Li2C2 (Immm): calculated and measured properties

Formation energy
- lab: -14.2 kcal/mol, or -0.154 eV/atom (formation enthalpy, orthorhombic)
- lab: -59.4 kJ/mol, or -0.1539 eV/atom (formation enthalpy, 298.15 K, evaluated thermochemical table)
- lab: -13.9 kcal/mol, or -0.151 eV/atom (formation enthalpy)
- lab: -59 kJ/mol, or -0.153 eV/atom (formation enthalpy)
- calculated, HSE06: -0.008 eV/atom
- calculated, PBE: 0.001 eV/atom
- calculated, MS1: -0.093 eV/atom
- calculated, PET-OMat-S (machine-learned potential): -0.063 eV/atom
- calculated, WC: 0.107 eV/atom
- calculated, RPA@r²SCAN: -0.158 eV/atom
- calculated, r²SCAN+rVV10: -0.067 eV/atom
- calculated, MACE-MPA-0 (machine-learned potential): -0.057 eV/atom
- calculated, r2SCAN: -0.078 eV/atom
- calculated, PBEsol: 0.053 eV/atom
- calculated, the RPA on formation and cohesion (on r²SCAN's orbitals): -0.17 eV/atom

Heat capacity at 300 K
- lab: 17 cal/(mol K) (heat capacity)
- calculated, r²SCAN+rVV10, quasi-harmonic to first order, at constant pressure, with the electrons' part, if any: 77.2 J/(K mol Li2C2)

Volume
- lab: 11.99 Å³/atom (diffraction)
- calculated, r²SCAN+D3(BJ): 11.37 Å³/atom
- calculated, CHGNet 0.3.0 (machine-learned potential): 12.56 Å³/atom
- calculated, PBE: 11.76 Å³/atom
- calculated, AM05: 11.68 Å³/atom
- calculated, MS1: 11.49 Å³/atom
- calculated, CHGNet 0.3.0+D3(BJ) (machine-learned potential): 11.73 Å³/atom
- calculated, MACE-MPA-0+D3(BJ) (machine-learned potential): 11.27 Å³/atom
- calculated, PBE+D3(BJ): 11.14 Å³/atom
- calculated, PBEsol: 11.39 Å³/atom
- calculated, PBEsol+D3(BJ): 10.91 Å³/atom
- calculated, LDA: 10.92 Å³/atom
- calculated, HSE06: 11.61 Å³/atom
- calculated, SCAN: 11.56 Å³/atom
- calculated, r2SCAN: 11.66 Å³/atom

Bulk modulus
- lab: 39 GPa (powder, synchrotron XRD in a diamond anvil cell)
- calculated, PBEsol: 44.18 GPa
- calculated, r2SCAN: 44 GPa
- calculated, PBE: 42 GPa
- calculated, r²SCAN+rVV10: 45 GPa

Density
- lab: 1.3 g/cm³ (orthorhombic)
- calculated, PBEsol: 1.381 g/cm³
- calculated, r²SCAN+rVV10: 1.36 g/cm³
- calculated, r2SCAN: 1.35 g/cm³
- calculated, PBE: 1.339 g/cm³
- calculated, HSE06: 1.36 g/cm³

Highest zone-center phonon (calculated without LO-TO splitting)
- lab: 1872 cm⁻¹ (powder, Raman at room temperature)
- calculated, MACE-MPA-0 (machine-learned potential): 1764 cm⁻¹
- calculated, PBE+D3(BJ): 1872 cm⁻¹
- calculated, PBE+D3: 1888 cm⁻¹
- calculated, PBEsol: 1887 cm⁻¹
- calculated, r2SCAN: 1930 cm⁻¹
- calculated, PBE: 1882 cm⁻¹